Calculated properties

- SnSb2Te4 in R-3m, sheet, 2 layers: rVV10 cleavage energy E$_{cl}$ 0.43 J/m²
- PbSe in P4/nmm: r2SCAN+rVV10 crystal density 8.39 g/cm³, crystal binding energy relative to isolated atoms 3.40 eV atom⁻¹ [experimental value: PbSe (Fm-3m): density = 8.1 g/cm³ (300 K), cohesive energy = 523 kJ/mol, or 2.71 eV per atom (heats of formation)]
- ordered Mg$_{0.5}$Zn$_{0.5}$S in P$\bar{4}$m2: DFT-PBEsol crystal density 3.063 g/cm³, average nearest-neighbour interatomic distance 2.362 Å, mean Zn–neighbor distance (4 nearest neighbors) 2.339 Å, mean Mg–neighbor distance (4 nearest neighbors) 2.430 Å
- TiPN$_{3}$ in Cc, temperature: 300: DFT-r2SCAN lattice thermal conductivity along the most conductive direction at 300 K (BTE, r2SCAN) 32.33 W/(m·K), direction-averaged phonon thermal conductivity of the isotopically pure crystal at 300 K from the Boltzmann transport equation with r2SCAN 23.52 W/(m·K), 4-phonon to total scattering rate ratio for heat-carrying modes (phonon BTE, r2SCAN, 300 K) 2 %, Λ$_{50}$ at 300 K (phonon BTE, r2SCAN) 76.6 nm
- Hf$_{2}$ZrZnN in Cmcm: r2SCAN+rVV10 main component V$_{zz}$ of the zinc EFG tensor 6.27 10²¹ V/m², Zn quadrupolar asymmetry parameter η$_{Q}$ 0.55, highest ⁶⁷Zn NQR transition frequency ν$_{NQR}$ 5.26 MHz, ⁶⁷Zn quadrupolar coupling constant (C$_{Q}$) 18.48 MHz
- CdGeP2S6 in P3: r2SCAN+D4 magnetization M 0.00 μ_B/atom
- NiB in Cmcm: DFT-r2SCAN atomic volume 7.9 Å^3/atom [experimental value: volume = 8.02 Å³/atom (diffraction)]
- BaMgGe$_{4}$ in P6/mmm: r2SCAN, from the optical spectrum free-carrier plasma energy 5.50 eV